At the r2SCAN with HSE06 band edges level, a Li dopant on a Ca site in double perovskite Ca2ScSbO6 (in the growth regime where the defect forms most readily) (remark: further charges may be stable) shows a defect formation enthalpy with the Fermi energy at midgap of 0.20 eV.

According to r²SCAN, SrZnOS in Cmcm has an enthalpy of formation of -2.03 eV per atom.

At the r2SCAN+rVV10 level, Ba3CmSe7 in Imm2 shows a local magnetic moment on Cm of 6.71 μB.

According to r2SCAN+rVV10, BaSiO3(001) covered by Pt(100) (remark: this method failed a lab check: work of separation) has an interface separation energy of 1.08 J/m².

At the r²SCAN level, Ta7Mo in Pmmm shows a DOS(E_F) (with SOC) of 1.05 per eV per atom.

According to r²SCAN, corundum-type thulium(III) sulfide has a hole effective mass m_h* in the (001) plane of 1.2 mₑ and a c-axis hole effective mass of 1.2 mₑ.

According to r2SCAN+U, Mn6OF11 in C2 has an elastic constant C46 of 12.2 GPa.

At the r²SCAN level, Ba2H3I in P-3m1 shows a Fröhlich polaron constant α of conduction electrons of 1.61, a binding energy of the electron polaron of 112 meV, a m*_pol (electron) of 0.68 mₑ, a valence-band Fröhlich constant of 1.73, a binding energy of the hole polaron of 116 meV and a ⟨ħω_LO⟩ of 68 meV.

At the r2SCAN with the coupling to phonons level, CoNiSi4 in P4/mmm shows a linear specific heat coefficient γ_el (r2SCAN, incl. any SOC correction) of 2.98 mJ/(mol K²).

According to r2SCAN+rVV10, CdBeTe2 in Pna2_1 has an elastic constant C44 of 20.7 GPa, an elastic constant C55 of 19.2 GPa and an elastic constant C66 of 24.3 GPa.

According to r²SCAN, YSc2Ir3 in P4/mmm has an interband ε_2 at 0.5 eV of 61, an interband ε_2 at 0.75 eV of 64, an interband ε_2 at 1 eV of 58, an interband ε_2 at 1.25 eV of 35, an interband ε_2 at 1.5 eV of 23 and an interband ε_2 at 2 eV of 11.

At the r²SCAN level, K3MnH6 in Fm-3m shows a VB1–VB2 splitting in the spin channel of the VBM of 1.35 eV.

At the GGA-PBEsol level, Mn3Al2B2 in Cmmm (remark: doubtful) shows an average DOS within approximately ±0.2 eV of the Fermi level of 0.601 states/eV per atom.

At the HSE06 + spin-orbit coupling level, electrons as charge carriers in AlSiTe3 in P-31m shows a maximum PF/τ at room temperature of 13 ×10¹⁰ W/(m K² s), a maximum PF/τ at 600 K of 40 ×10¹⁰ W/(m K² s) and a maximum PF/τ at 900 K of 65 ×10¹⁰ W/(m K² s).

At the r2SCAN+rVV10 level, NiV2Te6 in C2/m shows an elastic constant C44 of 13.4 GPa, an elastic constant C55 of 12.6 GPa, an elastic constant C66 of 11.7 GPa, an elastic constant C15 of 5.7 GPa, an elastic constant C25 of 2.6 GPa and an elastic constant C35 of 3.3 GPa.

At the HSE level, Nb3W3Mo2 in Cmm2 (+3% uniaxial strain along [100]) shows an average DOS within approximately ±0.2 eV of the Fermi level of 0.498 states/eV per atom.

According to r²SCAN, MgMnCu4In2 in P4/mmm has an interband ε_2 at 3 eV of 16 and an interband ε_2 at 5 eV of 5.8.

At the HSE06 + spin-orbit coupling level, electrons as charge carriers in CaV2O6 (calcium metavanadate) in C2/m (remark: The electrons are so heavy that they may hop rather than move in bands, which the calculation assumes) shows a Seebeck coefficient at room temperature and a carrier concentration of 1e+18 cm⁻³ of -817 μV K⁻¹, a Seebeck coefficient at room temperature and a carrier concentration of 1e+19 cm⁻³ of -619 μV K⁻¹, a Seebeck coefficient at room temperature and a carrier concentration of 1e+20 cm⁻³ of -421 μV K⁻¹ and a Seebeck coefficient at room temperature and a carrier concentration of 1e+21 cm⁻³ of -231 μV K⁻¹.

According to r2SCAN shifted to the HSE06 gap + spin-orbit coupling, RbBiZn2Br8 in R-3 has a refractive index at 589 nm (E ⊥ c) of 2.20 and a refractive index at 589 nm for light polarized along c of 2.22.

At the r²SCAN level, ZrAu2Al2 in P4/nmm shows an average Bader volume per Zr atom of 16.6 Å3, an average Bader volume per Au atom of 29.8 Å3 and an average Bader volume per Al atom of 7.3 Å3.

At the r2SCAN+U level, EuGa2Al2 in I4/mmm shows an average europium spin moment with its induced spin polarisation included of 7.1 μB.

At the revTPSS level, La2ZrS5 in Pnma shows a volume per atom of 21.8 Å3/atom. In the lab, La2ZrS5 (Pnma) shows a volume of 21.71 Å³/atom (100 K, diffraction).

At the r²SCAN level, ZrCu2Ga2 in I4/mmm shows a DOS at the Fermi level of 0.37 per eV per atom.

According to r²SCAN, Rb4CdF6 in R-3c has a formation energy relative to the convex hull of 1 meV per atom, an energy of cohesion of 3.65 eV per atom and a theoretical density of 4.29 g/cm³.

According to r2SCAN+U, MnGe(BO3)2 in R-3 (at 300 K) has a κ_L along a of 15 W/m-K, a LTC along the b-axis of 15 W/m-K and a c-axis lattice thermal conductivity of 9.4 W/m-K.

At the r2SCAN+rVV10 level, SrMg2BiSb in P3m1 (evaluated at temperature T = 600 K) shows a median mean free path of heat-carrying phonons of 21 nm, a median group speed of heat-conducting phonon modes of 1.7 km s⁻¹ and a κ-weighted median phonon relaxation time of 12 ps.

At the r²SCAN level, MnPd14Sb in P4/mmm shows a Sb 5p electron count per atom (filled states) of 3.0 and a mean energy of the filled antimony 5p states measured from the Fermi level of -5.00 eV.

According to r2SCAN+rVV10 with HSE06 band edges, Co(0001) deposited on antifluorite-type Li2O(111) has an n-type barrier height of 4.95 eV.

According to r²SCAN, MnAlCr2Se6 in R3 (evaluated at temperature T = 300 K) has an upper cut-off frequency enclosing 50% of the integrated spectral thermal conductivity κ(ω) for 100 nm grains of 63 cm-1 and an upper cut-off frequency enclosing 90% of the integrated spectral thermal conductivity κ(ω) for 100 nm grains of 131 cm-1.

According to r2SCAN0, M'-type dysprosium tantalate has a volume per atom of 12.1 Å3/atom. As measured, DyTaO4 (P2/c) has a volume of 12.36 Å³/atom (diffraction).

At the r2SCAN with HSE06 band edges level, C on O's site in Ba4B2ON4 in Cmce (in the growth that favours it most) shows a formation energy E_f of the defect with charge 0 for a Fermi level at the top of the valence band of 3.41 eV, a formation energy E_f of the defect with charge -1 for a Fermi level at the top of the valence band of 5.90 eV and a formation energy E_f of the defect with charge -2 for a Fermi level at the top of the valence band of 9.16 eV.

At the MN12-SX level, Mg2CdZnTe4 in Pmm2 (under +2.25% shear between [010] and [100]) shows a calculated energy band gap of 2.33 eV.